Simulation summary

According to r2SCAN, MgCdZn2S4 in R3m (-2.4% uniaxial strain along [11-20]) has a V/N of 21.5 Å^3/atom.
At the HSEsol level, cubic Sc2ZnAg in Fm-3m, no. 225 shows a V/N of 19.0 Å^3/atom.
According to LDA, orthorhombic sulfur dioxide in Aea2, no. 41 (under an applied pressure of 2 GPa) has a V/N of 13.5 Å^3/atom. As measured, SO2 (Aea2) at ambient pressure has a volume of 18.45 Å³/atom (143 K, diffraction).
According to r2SCAN, monoclinic Sc3InO in Cm, no. 8 has a V/N of 19.0 Å^3/atom.
At the r2SCAN level, tetragonal K3Ag2MgF9 in P4/mmm, no. 123 shows a V/N of 15.1 Å^3/atom.
According to GFN1-xTB (tight binding), 2H-tungsten disulfide (under uniaxial strain of +2% in the [11-20] direction) (remark: doubtful: it relaxed to a cell whose proportions differ from the given one's by over 8%) has a V/N of 17.3 Å^3/atom. As measured, unstrained WS2 (P63/mmc) has a volume of 17.68 Å³/atom (diffraction).
At the rMS-RPBEl level, hexagonal SrCdSn in P63mc, no. 186 shows a V/N of 30.0 Å^3/atom.
At the r2SCAN level, orthorhombic VCr2Pt8 in Immm, no. 71 shows a V/N of 15.4 Å^3/atom.
At the OFR2 level, monoclinic MgCd2ZnS4 in Pm, no. 6 shows a V/N of 22.8 Å^3/atom.
At the PBEsol level, cubic NbInF3 in Pm-3m, no. 221 (remark: doubtful: two programs disagree under PBEsol) shows a V/N of 15.3 Å^3/atom.
At the r2SCAN level, orthorhombic TiV4Ga in Cmmm, no. 65 shows a V/N of 14.5 Å^3/atom.
According to r2SCAN, MoCr4Al in F-43m has a V/N of 12.7 Å^3/atom.
According to r²SCAN+rVV10, monoclinic Cs3Al2Sb3 in P21/m, no. 11 has a V/N of 37.3 Å^3/atom.
According to r²SCAN+rVV10, monoclinic Sr2CaPbSe4 in P2/m, no. 10 has a V/N of 29.0 Å^3/atom.
According to r2SCAN, tetragonal La2Sc3Ni5 in P4/nmm, no. 129 has a V/N of 18.8 Å^3/atom.
At the r²SCAN+rVV10 level, triclinic Mn2Te2Se in P-1, no. 2 shows a V/N of 23.9 Å^3/atom.
According to PBEsol, cubic Mg3MnO4 in Pm-3m, no. 221 has a V/N of 9.7 Å^3/atom.
According to r2SCAN, a random mixed crystal of GaN1−xAsx (x = 0.036) in F-43m, no. 216 has a V/N of 11.7 Å^3/atom.
According to PET-OMAD-S (machine-learned potential), hexagonal ditungsten nitride in P63/mmc, no. 194 has a V/N of 11.9 Å^3/atom.
According to BEEF-vdW, orthorhombic LaYCu2In6 in Amm2, no. 38 has a V/N of 24.4 Å^3/atom.
At the r²SCAN+rVV10 level, monoclinic Ga3HfBr7 in Cm, no. 8 shows a V/N of 30.9 Å^3/atom.
At the r²SCAN+U level, Ba3Sn2MoO9 in C2/m shows a V/N of 14.0 Å^3/atom.
According to r2SCAN, zinc blende Ge0.5Si0.5 has a V/N of 21.3 Å^3/atom.
At the vdW-DF3-opt2 level, trigonal Cd3SeTe2 in P-3m1, no. 164 shows a V/N of 26.0 Å^3/atom.